Calculated properties

Formula	Symmetry	System	Theory	Remark	Result	observed
trigonal Y2CI2	P-3m1	temperature: 300, bands: hse06, carriers: electrons, doping: 19	derived from HSE06+D3 and from r2SCAN's bands fitted to HSE06's (with spin-orbit coupling)	-	calculated band gap in the presence of spin-orbit coupling 0.72 eV	-
rhombohedral InSmSe2	R-3m	temperature: 300, carriers: holes, doping: 19	r2SCAN's bands with HSE06's correction to the gap (with spin-orbit coupling)	4f levels left out	calculated band gap in the presence of spin-orbit coupling 0.95 eV	-
trigonal AlCaTeBr3	P3m1	temperature: 300, carriers: holes, doping: 19	derived from HSE06 and from r2SCAN's bands with HSE06's correction to the gap (with spin-orbit coupling)	-	calculated band gap in the presence of spin-orbit coupling 3.25 eV	-
triclinic Ir3In5Be4S16	P-1	-	r2SCANh	-	calculated band gap in the presence of spin-orbit coupling 2.21 eV; ΔE vs. competing phases 15 meV per atom	-
monoclinic platinum(II) iodide	C2/m	temperature: 300, carriers: electrons, doping: 19	derived from HSE06 and from r2SCAN's bands with HSE06's correction to the gap (with spin-orbit coupling)	-	calculated band gap in the presence of spin-orbit coupling 1.44 eV	-
trigonal SnRbSiH	P3m1	temperature: 300, bands: hse06, carriers: electrons, doping: 19	derived from HSE06 and from r2SCAN's bands fitted to HSE06's (with spin-orbit coupling)	-	calculated band gap in the presence of spin-orbit coupling 1.47 eV	-
tellurite (tellurium dioxide)	-	temperature: 300, bands: hse06, carriers: holes, doping: 19	derived from HSE06 and from r2SCAN's bands fitted to HSE06's (with spin-orbit coupling)	-	calculated band gap in the presence of spin-orbit coupling 3.34 eV	optical gap = 3.7 eV (optical absorption)
olivine-type calcium orthogermanate	-	-	derived from HSE06 and from r2SCAN's bands fitted to HSE06's (with spin-orbit coupling)	-	calculated band gap in the presence of spin-orbit coupling 5.46 eV	-
chalcopyrite zinc silicon phosphide	-	temperature: 300, carriers: electrons, doping: 19	r2SCAN's bands with HSE06's correction to the gap (with spin-orbit coupling)	-	calculated band gap in the presence of spin-orbit coupling 1.96 eV	band gap = 2.1 eV (chalcopyrite)
orthorhombic palladium(II) bromide	Pnnm	temperature: 600, carriers: electrons, doping: 21	r²SCAN	-	calculated band gap in the presence of spin-orbit coupling 0.54 eV	-
LiNbCl6	R-3	temperature: 300, bands: hse06, carriers: holes, doping: 19	derived from HSE06 and from r2SCAN's bands fitted to HSE06's (with spin-orbit coupling)	-	calculated band gap in the presence of spin-orbit coupling 3.09 eV	-
tetragonal PdTl2Cl4	P4/mmm	gap: HSE06, wavelength: 1550, thickness: 500	HSE06, changed by as much as spin-orbit coupling changes PBE's	-	calculated band gap in the presence of spin-orbit coupling 1.85 eV	-
hexagonal ZnKSb	P-6m2	gap: HSE06, wavelength: 589, thickness: 500	HSE06, changed by as much as spin-orbit coupling changes PBE's	-	calculated band gap in the presence of spin-orbit coupling 1.05 eV	-